mullite-type Bi2Ga4O9 | GW (G₀W₀@r2SCAN) | calculated VBM–CBM gap 4.8 eV; vs experimental value: band gap 2.75 eV (powder)
calcium cobalt silver germanide (CaCoAgGe) [P4/nmm] | DFT (r2SCAN) | calculated VBM–CBM gap 0.0 eV
SrCeHg2 [P4/mmm] | HISS | calculated VBM–CBM gap 0.0 eV
calcium bismuth oxide (Ca2Bi2O7) [P3121] | DFT (r2SCAN) | calculated VBM–CBM gap 0.8 eV
BaMn(SO4)2 [P321] | hybrid DFT (HSE06) | calculated VBM–CBM gap 6.4 eV
barium strontium molybdenum oxide (BaSr3Mo4O12) [P4/nmm] | hybrid DFT (HSE06) | calculated VBM–CBM gap 0.8 eV
Cs2Rb2Au2PAs [Pm], with the lattice vectors of Cs2Rb2Ag2PAs | hybrid DFT (HSE06) | calculated VBM–CBM gap 1.5 eV
Li4Ta4O9 [P-31m] | hybrid DFT (HSE06) | calculated VBM–CBM gap 1.2 eV
RbHTe [Amm2] | hybrid DFT (HSE06) | calculated VBM–CBM gap 1.1 eV
K2La2O(BO3)2 [P21/c] | hybrid DFT (HSE06) | calculated VBM–CBM gap 5.9 eV
NbMo3Cu2Al6 [P3m1] | optB88-vdW | calculated VBM–CBM gap 0.0 eV
apatite-type barium chlorovanadate | hybrid DFT (HSE06) | calculated VBM–CBM gap 5.6 eV
neptunium triiodide, isolated sheet | hybrid DFT (HSE06) | calculated VBM–CBM gap 2.2 eV
Ag-Zn-Ga compound AgZn14Ga [Amm2] | DFT (r2SCAN) | calculated VBM–CBM gap 0.0 eV
Al3O3(PO4) [R3m] | DFT (r2SCAN) | calculated VBM–CBM gap 6.3 eV
Si2Te3S [C2] | hybrid DFT (HSE06) | calculated VBM–CBM gap 2.0 eV
lithium vanadium molybdenum oxide (LiVMoO6) [Cm] | hybrid DFT (HSE06) | calculated VBM–CBM gap 4.2 eV
indium niobate [Cmmm] | GW (G₀W₀@PBEsol) | calculated VBM–CBM gap 3.6 eV
BeZn2Te3 [P3m1], at 1 GPa | GW (G₀W₀@HSE06) | calculated VBM–CBM gap 3.1 eV
potassium scandium fluoride (K3ScF6) [P21/c] | hybrid DFT (HSE06) | calculated VBM–CBM gap 9.0 eV
lanthanum copper oxide (LaCuO3) [P21/c] | hybrid DFT (HSE06) | calculated VBM–CBM gap 2.7 eV
cesium lead zinc sulfide (Cs2PbZn2S4) [C2/m] | hybrid DFT (HSE06) | calculated VBM–CBM gap 2.3 eV
potassium magnesium bismuth oxide (K3Mg2BiO6) [C2/m] | DFT (LDA) | calculated VBM–CBM gap 2.1 eV
cerium nickel antimonide (CeNiSb2) [P21/m] | hybrid DFT (HSE06) | calculated VBM–CBM gap 0.0 eV
Sn2Ge2SSe3 [Pm], (001) biaxial strain, ε = +2% | r2SCANh+SOC | calculated VBM–CBM gap 1.5 eV
NbTeS [P2/m] | HSEsol | calculated VBM–CBM gap 0.0 eV
Ac6MnSi2S14 [P3] | r2SCAN+rVV10 | calculated VBM–CBM gap 1.9 eV
C8H16N4S2 [P-1] | hybrid DFT (HSE06) | calculated VBM–CBM gap 2.6 eV
Fe5Co3Pt2 [P4/mmm], (101) surface, 10.8 Å film | DFT (r2SCAN) | calculated VBM–CBM gap 0.0 eV
Sm3FeAlS7 [P63] | DFT (r2SCAN) (remark: 4f levels left out) | calculated VBM–CBM gap 0.7 eV
rubidium thallium telluride (RbTlTe) [R3m] | hybrid DFT (HSE06) | calculated VBM–CBM gap 1.9 eV
C16H15N3OS [P-1] | hybrid DFT (HSE06) | calculated VBM–CBM gap 4.5 eV